DFT results

PdO2 (space group Pnnm) / DFT-r2SCAN / shear modulus: 92.9 GPa / Young's modulus: 243 GPa / Poisson ratio: 0.31 / density: 7.33 g/cm³ / hydrostatic bulk modulus: 207 GPa / universal anisotropy index: 1.4 [experiment: PdO2 (rutile, P42/mnm): density 7.44 g/cm³ (powder, pycnometric)]
Na14Cd2O9 (space group P-3), holes / HSE06 + SOC (remark: The holes are so heavy that they may hop rather than move in bands, which the calculation assumes) / Seebeck coefficient at 300 K (doping 1e+18 per cm³): 826 μV/K / Seebeck coefficient at 300 K (doping 1e+19 per cm³): 627 μV/K / Seebeck coefficient at 300 K (doping 1e+20 per cm³): 429 μV/K / Seebeck coefficient at 300 K (doping 1e+21 per cm³): 234 μV/K
1T-HfS2 (space group P-3m1), at 8 GPa / HSE06+D3 (remark: without LO-TO splitting) / highest zone-center phonon: 376 cm-1 [experiment: HfS2 (P-3m1) at ambient pressure: highest zone-centre phonon 336 cm⁻¹ (single crystal, Raman scattering)]
Al2(CN2)3 (space group R-3c), P on N's site, in equilibrium with the phases into which the crystal would decompose / r²SCAN with HSE06 band edges (remark: further charges may be stable) / formation energy with Fermi level at valence band top (charge +3): 1.72 eV / formation energy with Fermi level at valence band top (charge +2): 2.00 eV / formation energy with Fermi level at valence band top (charge +1): 2.86 eV / formation energy with Fermi level at valence band top (charge 0): 4.39 eV / formation energy with Fermi level at valence band top (charge -1): 8.63 eV
BiSbTe2Se2 (space group Cm, No. 8), (1,1) superlattice / DFT-r2SCAN / volume: 34.5 Å³/atom
C18H8N4Se2Te2 (space group P-1, No. 2) / r²SCAN+rVV10 / plasma frequency: 0.64 eV / rms Fermi velocity: 2.32 ×10⁵ m/s / resistivity times mean free path: 300 ×10⁻¹⁶ Ω m² / lowest plasma frequency: 0.19 eV / highest plasma frequency: 1.05 eV / resistivity times mean free path along best axis: 119 ×10⁻¹⁶ Ω m²
BaNi3Si2 (space group C2/m) / DFT-r2SCAN / mean Bader basin volume (Ba): 26.7 Å³ / mean Bader basin volume (Ni): 14.0 Å³ / mean Bader basin volume (Si): 17.9 Å³
η2-CuAl / DFT-r2SCAN / unscreened plasma energy of free electrons: 6.81 eV / least unscreened plasma energy over polarisations: 5.88 eV / lowest plasmon: 16.55 eV / sunlight absorbed by an opaque piece: 35 % / daylight through a 10 nm film: 19 % / width of hyperbolic range: 0.00 eV
Li2PuSbS4 (space group P2/m, No. 10) / DFT-r2SCAN / formation energy: -1.32 eV/atom
TaNbMo2 (space group P4/mmm) / DFT-r2SCAN / absorption of a small sphere in water (400 to 700 nm): 12 μm²/μm³ / absorption of a small sphere in water (700 to 1350 nm): 4.0 μm²/μm³
K2NiF4-type Sr2RuO4 / r²SCAN+DMFT at 600 K, paramagnetic / largest instantaneous local moment along one axis by DMFT: 1.74 μB / paramagnet's largest lasting local moment along one axis by DMFT: 0.89 μB / gap of the paramagnet by DMFT: 0.0 eV
CaS2O3·6H2O (space group P-1, No. 2) / r²SCAN+rVV10 / elastic constant (C11): 56.4 GPa / elastic constant (C12): 20.3 GPa / elastic constant (C13): 23.4 GPa / elastic constant (C22): 55.2 GPa / elastic constant (C23): 25.9 GPa / elastic constant (C33): 58.2 GPa
Zn2VN3 (space group Cmc2_1, No. 36), native nitrogen interstitial, reservoirs: phases into which the host would decompose / r²SCAN with HSE06 band edges / formation energy with Fermi level in mid gap: 2.85 eV
HgMn3SeTe3 (space group P3m1, No. 156) / DFT-HSE06 (remark: not the ground state) / largest spin moment on one atom: 4.691 μB
PtSnS (space group Pca21), (120) surface, ending in Pt over Sn2S2 / DFT-r2SCAN / surface energy: 1.34 J/m2
MgPdAl2 (space group Cmcm, No. 63) / DFT-r2SCAN / elastic constant (C44): 34.8 GPa / elastic constant (C55): 60.3 GPa / elastic constant (C66): 49.7 GPa